DFT results

Crystal; Space group; Case; Method; Remark; Result; experiment
Zn3K2F8; #12; -; r2SCAN; -; "E above hull 47 meV/atom; atomization energy per atom 3.74 eV/atom; ρ 3.59 g/cc"; -
GeSi5; #156; (0001) in-plane biaxial strain of -2.25%; GFN1-xTB (tight binding); -; calculated smallest direct gap 0.921 eV; -
Nd2O2Te; I4/mmm; at 600 K; r2SCAN; -; "cutoff frequency for 50% of the phonon heat transport 76 cm⁻¹; cutoff frequency for 90% of the phonon heat transport 396 cm⁻¹"; -
ZnTe; #186; Te interstitial (Te_i), under the most favorable growth conditions for the defect; r2SCAN+rVV10 with HSE06 band edges; -; "ΔE_f(q = +2) with the Fermi energy at the VBM 2.12 eV; ΔE_f(q = +1) with the Fermi energy at the VBM 2.15 eV; ΔE_f(q = 0) with the Fermi energy at the VBM 2.51 eV; ΔE_f(q = -1) with the Fermi energy at the VBM 4.83 eV; ΔE_f(q = -2) with the Fermi energy at the VBM 6.65 eV"; -
AmPa2O6; #164; -; r2SCAN; -; "mean atoms-in-molecules (AIM) charge on Pa 2.87 e; mean atoms-in-molecules (AIM) charge on Am 2.02 e; mean atoms-in-molecules (AIM) charge on O -1.29 e"; -
Cd2GeAs4; Pnma; holes; HSE06+SOC; -; "(PF/τ)_max (300 K, abs(S) ≥ 100 μV/K) 3.0 ×10¹⁰ W/(m K² s); (PF/τ)_max (600 K, abs(S) ≥ 100 μV/K) 17 ×10¹⁰ W/(m K² s)"; -
Sn2C3; #119; -; HSE06; -; calculated smallest direct gap 0.847 eV; -
ZrTiAs; I4/mmm; -; r2SCAN; -; "resistivity ρ_a at T = 300 K 15 μΩ·cm; resistivity ρ_c at T = 300 K 59 μΩ·cm"; -
a-In0.64Sn0.29Ga0.07O1.645; -; -; r2SCAN with HSE06's shift; a learned potential made the glass; refractive index at a wavelength of 633 nm 2.112; -
Bi2ZnLa; #129; -; r2SCAN+rVV10; -; "magnitude of the Zn quadrupole coupling constant 4.54 MHz; max. NQR freq. (Zn) 1.36 MHz"; -
CoZr2; #140; -; r2SCAN; -; "pressure coefficient dω/dp of the highest optical phonon 3.1 cm-1/GPa; mode Grüneisen parameter γ of the highest optical phonon 1.54; bulk modulus 107 GPa"; bulk modulus 100 GPa (tetragonal CuAl2-type, 303 K, high-pressure synchrotron XRD)
ordered Ga0.2Al0.8Sb; #44; -; r2SCAN+rVV10; -; "principal EFG component V_zz at the Ga site 0.049 ×10²¹ V/m²; asymmetry parameter of the electric field gradient at Ga 0.59; magnitude of the Ga quadrupole coupling constant 0.203 MHz; max. NQR freq. (Ga) 0.107 MHz"; -